DFT results

| formula | space group | case | theory | remark | result | measured |
|---|---|---|---|---|---|---|
| hexagonal MoP | - | uniaxial strain ∥ [1-100]: -1.5% | PBEsol | - | electron-phonon coupling constant λ 0.269; electronic mean free path at T = 300 K 11.37 nm | - |
| CaSeO4 | I41/a | (001) surface, 5.8 Å film | PBEsol | - | E_vac − E_VBM 7.56 eV | - |
| Nb | Im-3m | - | PBE | - | stiffness matrix element C44 11.53 GPa; ν_VRH 0.437; polycrystalline P-wave velocity 4.842 km s⁻¹; polycrystalline transverse sound velocity 1.615 km s⁻¹; Debye temperature from elastic wave velocities 208.0 K | C44 28.7 GPa (bcc, 298 K), Poisson's ratio 0.38 (bcc, 293 K), longitudinal speed of sound 4.92 km/s (polycrystal, 293 K), transverse speed of sound 2100 m/s, or 2.1 km/s (bcc), Debye temperature 275 K (bcc, calorimetric, approximate) |
| AgP2 | P21/c | (001) surface, 10.9 Å film | HSE06@PBE | doubtful: the step to a band edge, which was taken from another method's bands, may not hold here | calculated energy band gap 0.42 eV | - |
| graţianite (Bi2MnS4) | - | - | r2SCAN | - | mass density 5.94 g/cm3; energy relative to competing phases 4 meV per atom; atomisation energy per atom 3.42 eV per atom | - |
| ScGaN2 | P-4m2 | in the ScAlN2 lattice | revPBE | - | calculated energy band gap 2.20 eV | - |
| Sr2OsH6 | Fm-3m | - | r2SCAN | - | enthalpy of formation -0.69 eV per atom | - |
| CsCu2Cl3 | Cmcm | - | HSE06 | - | average volume per atom 28.2 Å^3/atom | volume 26.32 Å³/atom (diffraction) |